First-principles data

tetragonal SrTiO3 (I4/mcm)
functional: r2SCAN meta-GGA
remark: has imaginary modes
optical permittivity ε<sub>opt</sub>: 5.65
index of refraction: 2.38
birefringence Δn: 0.003
R (below E<sub>g</sub>): 0.166
optical polarizability: 8.64 Å³ per formula unit
frequency of the highest polar LO mode: 767 cm^-1
measured: SrTiO3 (Pm-3m): refractive index = 2.49 (average index, visible); SrTiO3 (cubic perovskite, Pm-3m): electronic permittivity = 5.1 (single crystal, ellipsometry); SrTiO3 (phase not stated): size of the birefringence = 0.0024 (single crystal, fully 18O-substituted, approximate low-temperature maximum, under 1.40 kV/cm along [110], rotating analyzer)